{"formula": "BeZn4S4Te", "sg": "R3m", "case": "-2.4% uniaxial strain along [11-20]", "xc": "DFT-PBEsol", "V/N [Å³ per atom]": 20}
{"formula": "CdI2-type zirconium ditelluride", "case": "+3% [11-20] uniaxial strain", "xc": "HSE06+D3(BJ)", "V/N [Å³ per atom]": 28}
{"formula": "orthorhombic magnesium germanium nitride", "sg": "Pna2_1", "xc": "DFT-r2SCAN", "V/N [Å³ per atom]": 12}
{"formula": "tetragonal Ti3ZnCo2", "sg": "P4/mmm", "xc": "DFT-r2SCAN", "V/N [Å³ per atom]": 14}
{"formula": "monoclinic PoTeSe4", "sg": "P2/m", "xc": "r2SCAN+D3(BJ)", "V/N [Å³ per atom]": 29}
{"formula": "Au2Al", "sg": "C2/m", "xc": "PET-OMAD-S (machine-learned potential)", "V/N [Å³ per atom]": 17}
{"formula": "CaNiZnAl2", "sg": "I4mm", "xc": "DFT-PBEsol", "V/N [Å³ per atom]": 18}
{"formula": "Y2NiAl4Si2", "sg": "I4/mmm", "xc": "DFT-PBEsol", "V/N [Å³ per atom]": 18}
{"formula": "tetragonal LaCuAuGe2", "sg": "I-4m2", "xc": "DFT-r2SCAN", "V/N [Å³ per atom]": 20}
{"formula": "orthorhombic Y2Rh4Ga3", "sg": "Cmce", "xc": "DFT-r2SCAN", "V/N [Å³ per atom]": 17}
{"formula": "monoclinic NaLuPdO3", "sg": "C2/m", "xc": "DFT-r2SCAN", "V/N [Å³ per atom]": 13}
{"formula": "rhombohedral Mg4Pd2Cu", "sg": "R-3m", "xc": "DFT-r2SCAN", "V/N [Å³ per atom]": 17}
{"formula": "orthorhombic In2BSbAs2", "sg": "Imm2", "case": "+0.5% [100] uniaxial strain", "xc": "PET-MAD-S 1.6 (machine-learned potential)", "V/N [Å³ per atom]": 25}
{"formula": "tetragonal Pr2BiO2", "sg": "I4/mmm", "xc": "DFT-r2SCAN", "V/N [Å³ per atom]": 23}
{"formula": "cubic LaYOs4", "sg": "F-43m", "case": "superlattice with 1/1 periodicity", "xc": "PET-MAD-S 1.6 (machine-learned potential)", "V/N [Å³ per atom]": 19}
{"formula": "monoclinic TiNb12Se25", "sg": "Pm", "xc": "r2SCAN+rVV10", "V/N [Å³ per atom]": 23}
{"formula": "monoclinic CuAu4Sn", "sg": "C2/m", "xc": "PET-OMAD-S (machine-learned potential)", "V/N [Å³ per atom]": 17}
{"formula": "cubic Cs2PbCrCl6", "sg": "Fm-3m", "case": "ferromagnetic", "xc": "DFT-PBEsol", "V/N [Å³ per atom]": 29}
{"formula": "monoclinic In3GaTe2S2", "sg": "Pm", "xc": "DFT-PBEsol", "V/N [Å³ per atom]": 27}
{"formula": "hexagonal CoIr2Zn", "sg": "P-6m2", "xc": "DFT-r2SCAN", "V/N [Å³ per atom]": 13}
{"formula": "cubic K6Na15Tl18H", "sg": "Pm-3", "xc": "DFT-r2SCAN", "V/N [Å³ per atom]": 30}
{"formula": "cubic Ru5Co3", "sg": "Im-3m", "xc": "DFT-PBEsol", "remark": "doubtful", "V/N [Å³ per atom]": 13}
{"formula": "cubic Sr2ZrSnO6", "sg": "Fm-3m", "xc": "DFT-PBEsol", "V/N [Å³ per atom]": 14}
{"formula": "rhombohedral HgZnTi2O6", "sg": "R3", "xc": "DFT-r2SCAN", "V/N [Å³ per atom]": 11}
{"formula": "rhombohedral HYSe2", "sg": "R3m", "xc": "DFT-PBEsol", "V/N [Å³ per atom]": 24}
{"formula": "cubic CaTiIrIn", "sg": "F-43m", "xc": "N12", "V/N [Å³ per atom]": 18}
{"formula": "monoclinic Ru2CuAl6", "sg": "C2/c", "case": "-1.5% [010] uniaxial strain", "xc": "DFT-PBEsol", "V/N [Å³ per atom]": 16}
{"formula": "monoclinic dithallium tritelluride", "sg": "Cc", "xc": "r2SCAN+D3", "remark": "D3 may have made this false", "V/N [Å³ per atom]": 37, "lab value": "volume = 32.91 Å³/atom (diffraction)"}
{"formula": "tetragonal MgSc2Ir", "sg": "P4/mmm", "xc": "PET-OMAD-S (machine-learned potential)", "V/N [Å³ per atom]": 20}
{"formula": "rhombohedral Ca2Co7", "sg": "R-3m", "xc": "DFT-r2SCAN", "V/N [Å³ per atom]": 15}
{"formula": "Nb0.222V0.778Si2", "sg": "P6_222", "case": "random-alloy phase", "xc": "DFT-r2SCAN", "V/N [Å³ per atom]": 13}
{"formula": "orthorhombic Mn5Co6Ge", "sg": "Immm", "case": "+2% [001] uniaxial strain", "xc": "DFT-PBEsol", "V/N [Å³ per atom]": 11}